First-principles data

Ca3Al2N4 [C2/c], Al on Ca's site, site 4e at 0 0.1 0.25; r2SCAN with HSE06 band edges; FWHM at room temperature of the luminescence from hole capture by a centre of charge 0 0.62 eV
TlHg2LiTe4 [Fmm2, no. 42]; PET-OMAD-S (machine-learned potential); volume 34.0 Å3/atom
Co2Mn3, film with its surfaces parallel to the (001) planes, t_film ≈ 9 Å, surface ∥ parent {11-21}_hex, Fe replacing the outermost Co; GGA-PBEsol (remark: doubtful); mean nearest-neighbour (NN) spacing 2.312 Å; vertical height h between the lowest and highest atoms 8.045 Å; dNN between a substituted site and the rest of the film 2.188 Å
Sn2Ba3O5S2 [I4/mmm, no. 139]; HSE; calculated Eg^dir 1.62 eV
GaLiF4 [Cmmm, no. 65]; r²SCAN; E(VB) − E(VB−1) 0.22 eV
Cu2O(SeO3) (copper oxyselenite) [P2_1/c, no. 14], at T = 300 K; r²SCAN; frequency at 50% cumulative lattice thermal conductivity for 100 nm grains 56 cm⁻¹; frequency at 90% cumulative lattice thermal conductivity for 100 nm grains 213 cm⁻¹
C19H12O2S2 [C2/c, no. 15]; r2SCAN+rVV10; Bader partial charge averaged over C sites 0.04 e; Bader partial charge averaged over H sites 0.08 e; Bader partial charge averaged over O sites -1.21 e; Bader partial charge averaged over S sites 0.33 e
Ba3P4(110) [Fdd2] with a CaS(100) [Fm-3m] overlayer; r2SCAN+rVV10; work of separation 0.394 J/m²; d_min (film–substrate) 2.77 Å; interface dipole 0.107 eV
Ca5Ge2N6 [C2/c, no. 15], n-type carriers; r2SCAN with spin–orbit coupling; 300 K Seebeck coefficient when doped to 1e+18 carriers per cubic centimeter -349 μV K⁻¹; 300 K Seebeck coefficient when doped to 1e+19 carriers per cubic centimeter -165 μV K⁻¹; 300 K Seebeck coefficient when doped to 1e+20 carriers per cubic centimeter -48 μV K⁻¹
MgAs2 [I4_122, no. 98], nitrogen-on-arsenic substitution, at the allowed chemical potentials that minimize its formation energy; r2SCAN with HSE06 band edges; formation energy (charge 0, Fermi level at VBM) 2.21 eV; formation energy (charge -1, Fermi level at VBM) 4.18 eV; formation energy (charge -2, Fermi level at VBM) 5.47 eV
Rh3MgCa2As4 [P-4m2, no. 115]; r²SCAN; bulk elastic modulus 103 GPa
Ba4O3F2 [C2/m, no. 12], n-type carriers; HSE06 with spin–orbit coupling; 300 K Seebeck coefficient when doped to 1e+18 carriers per cubic centimeter -458 μV K⁻¹; 300 K Seebeck coefficient when doped to 1e+19 carriers per cubic centimeter -270 μV K⁻¹; 300 K Seebeck coefficient when doped to 1e+20 carriers per cubic centimeter -133 μV K⁻¹; 300 K Seebeck coefficient when doped to 1e+21 carriers per cubic centimeter -25 μV K⁻¹
TiFrI3 [C2/m, no. 12]; r2SCAN+U+rVV10 shifted to the HSE06 gap; calculated energy difference ΔE (absorption onset minus band gap) 0.20 eV; direct-transition absorption onset at α = 10 × 10⁴ cm⁻¹ 4.30 eV; 589 nm absorption coefficient due to k-conserving transitions 0.00 per μm; ideal solar conversion efficiency of a 0.5 micron thick PV cell without phonon-assisted absorption 11.5 %
Mo2IrB2 [P4/mbm]; r²SCAN; unscreened Drude plasma energy 3.72 eV; lowest principal unscreened plasma frequency 2.64 eV; solar absorptance of an opaque sample 42 %; daylight transmittance of a 10 nm film 15 %; spectral width of the indefinite-permittivity range 0.00 eV; mean interband ε″ (800–2500 nm) 42
beta-iron selenide [P4/nmm, no. 129]; revTPSS; ΔHf -0.24 eV per atom; vs observed: formation enthalpy -75.3 kJ/mol (298 K)
CuBaP [P2_13, no. 198]; a learned potential, on slabs that it relaxed and DFT didn't; area-weighted surface energy of the Wulff shape (MLIP-relaxed slabs, no DFT relaxation) 0.78 J/m²; Wulff area fraction of the main facet family from slabs relaxed with a machine-learning potential but not with DFT 63 %; flatness of the Wulff polyhedron based on surface slabs relaxed only with a machine-learned force field 1; Wulff shape elongation (MLIP-relaxed slabs, no DFT relaxation) 1; equilibrium morphology sphericity (slabs optimised by ML potential, not by DFT) 0.95
TaSn2MnO8 [Cmmm, no. 65]; r2SCAN+U; volume 11.6 Å3/atom
AuAg2Pd6Mg3 [C2/m, no. 12], +1.6% (001) biaxial strain; r²SCAN; D(E) averaged from about 0.4 eV below to about 0.4 eV above EF 0.325 states/eV per atom; strain-induced change in total energy 5.752 meV per atom; ⟨σ∥⟩ (tension positive) 3.511 GPa
SrMg6Ag2 [P4/mmm]; r²SCAN; spectral width of the indefinite-permittivity range 0.00 eV; mean interband ε″ (800–2500 nm) 38
BaRh2Ge2As4 [I4/mcm]; r²SCAN; calculated density 7.27 g/cm³; decomposition energy ΔEd (compound minus competing phases) 181 meV per atom; atomisation energy per atom 4.05 eV per atom; DOS at the Fermi level 0.16 per eV per atom
Dy2EuS4 [Pnma, no. 62]; r²SCAN; bulk elastic modulus 61 GPa
Ga3AsS3 [Cm], electrons; r2SCAN with spin–orbit coupling; 300 K Seebeck coefficient when doped to 1e+18 carriers per cubic centimeter -294 μV K⁻¹; 300 K Seebeck coefficient when doped to 1e+19 carriers per cubic centimeter -129 μV K⁻¹; 300 K Seebeck coefficient when doped to 1e+20 carriers per cubic centimeter -64 μV K⁻¹
AlPdNi [P4/nmm, no. 129]; r²SCAN; NN Ni–Al separation 2.39 Å; NN Pd–Al separation 2.50 Å
ZnSi0.357Ge0.643As2 [I-42d, no. 122], randomly mixed alloy; HSE; Eg to the CB edge at the BZ-boundary k-point (0.5, 0.5, 0) 1.51 eV
Ga2PtRhSr [I-4m2, no. 119]; r²SCAN; DOS(EF) (with SOC) 0.38 per eV per atom
Ni4CoPt [Pmmm, no. 47]; MACE-MPA-0 (machine-learned potential); frequency of the lowest Γ-point optical mode (negative values denote imaginary frequencies) 84.99 cm⁻¹
BaSb2O6 (barium antimonate) [Fddd, no. 70]; r²SCAN; ΔHf -2.02 eV per atom
C2H8FN4O4P [Cc], -0.8% uniaxial strain along [001]; rVV10; volume 9.3 Å3/atom; vs observed: unstrained C2H8FN4O4P (Cc): volume 9.40 Å³/atom (120 K, diffraction)
SnGeS2 [Pmn21]; r2SCAN+rVV10 and r2SCAN; maximum thickness-shear electromechanical coupling coefficient k² 3.7 %; largest effective transverse piezoelectric coefficient of a clamped film 0.35 C/m2; max. energy harvesting FoM 0.62 GPa
V2GeC [P6_3/mmc, no. 194]; r²SCAN; ε2 at 3 eV excluding the intraband (Drude) term 15; ε2 at 5 eV excluding the intraband (Drude) term 18
C7H15BF3N3O3S [P-1, no. 2]; r2SCAN with spin–orbit coupling; r2SCAN Eg w/ SOC 5.20 eV
AgSrAs (0001) surface [P6_3/mmc, no. 194], terminated by a half-occupied layer of Sr over AgAs; r²SCAN (remark: The ionisation energy lies outside the usual range, so it may be wrong); average surface stress (fxx + fyy)/2 (positive in tension) -0.1 N/m